DFT results

* CuAm3GeS7 in P6_3, no. 173: DFT-r2SCAN principal EFG component Vzz at the Cu site 5.58 ×10²¹ V/m², ηQ(Cu) 0.00, abs(CQ) for Cu 29.7 MHz, highest ν_NQR(Cu) 14.8 MHz, principal EFG component Vzz at the Ge site -2.79 ×10²¹ V/m², ηQ(Ge) 0.00
* Mn2NiSn3 in Cmmm, no. 65: DFT-r2SCAN absolute value of the spin moment μS at the Mn site (SOC included) 3.40 μ_B
* ScZr2Fe in Imm2, no. 44: DFT-r2SCAN electronic DOS at the Fermi energy 0.68 per eV per atom
* CsCrSe in P4/nmm: r2SCAN+rVV10 average volume per atom 28.2 Å^3/atom
* ScMg2Ga in P4/mmm, no. 123: DFT-r2SCAN N_3d(EF) of Sc in states/(eV·Sc atom) 0.93, N_4s(EF) of Ga in states/(eV·Ga atom) 0.009, N_4p(EF) of Ga in states/(eV·Ga atom) 0.53
* tetragonal PbO, substitutional fluorine impurity at the oxygen site, in the growth limit that most favours this defect: r2SCAN+rVV10 with HSE06 band edges (remark: further charges may be stable) formation energy for EF in the middle of the band gap -0.09 eV
* CoFe4Te4 in Pmm2, no. 25: DFT-r2SCAN largest atom-resolved magnetic moment 3.07 μ_B, magnetic polarization J 0.00 T, min(E_non-FM) − EFM -116 meV per magnetic atom
* Mg6PdO8 in Fm-3m, no. 225, at 600 kelvin: DFT-r2SCAN κ_lat 8.2 W/mK, kL (no isotope scattering) 8.3 W/mK, lattice thermal conductivity of a polycrystal with 100 nm grains 6.0 W/mK, lattice contribution to the thermal diffusivity 2.2 mm²/s, constant-volume volumetric heat capacity ρc_v 3.82 MJ/(m³ K), heat-capacity-weighted anharmonic phonon linewidth as a percentage of frequency 2.3
* Ga2HfTeSe3 in P3m1, no. 156: r2SCAN+rVV10 calculated electronic band gap 0.27 eV
* Y4BiAs2 in Cmcm, no. 63: r2SCAN+rVV10 normalized first moment of the occupied As 4s projected density of states about EF -11.20 eV, 4p-projected electron count per As site in the occupied bands 3.9, normalized first moment of the occupied As 4p projected density of states about EF -3.19 eV
* Co2B in I4/mcm, no. 140, FM: DFT (LDA) total magnetic moment per atom 0.52 μ_B/atom; vs observed: Co2B (I4/mcm): net moment 0.54 μB/atom (at a low temperature, by magnetometry, on a single crystal)
* Sc2HfAl9 in P4/mmm: DFT-r2SCAN phonon energy ħω below which 50% of the resistivity ρ(77 K) arises 21 meV
* Cd2At3Br in Pmm2: DFT-HSE06 calculated electronic band gap 2.00 eV
* Y6AlGaSe4 in C2/m: DFT (LDA) electronic density of states near the Fermi level (within about 0.4 eV) 0.300 states/eV per atom
* La3ThSi8 in P6/mmm, no. 191: DFT-r2SCAN modulus of rigidity (G) 29 GPa, E-modulus 78 GPa
* BaMnO2Br in Cmcm, no. 63: r2SCAN+U Ba RMS displacement per axis at 298 K 0.104 angstrom, Mn RMS displacement per axis at 298 K 0.103 angstrom, O RMS displacement per axis at 298 K 0.109 angstrom, Br RMS displacement per axis at 298 K 0.132 angstrom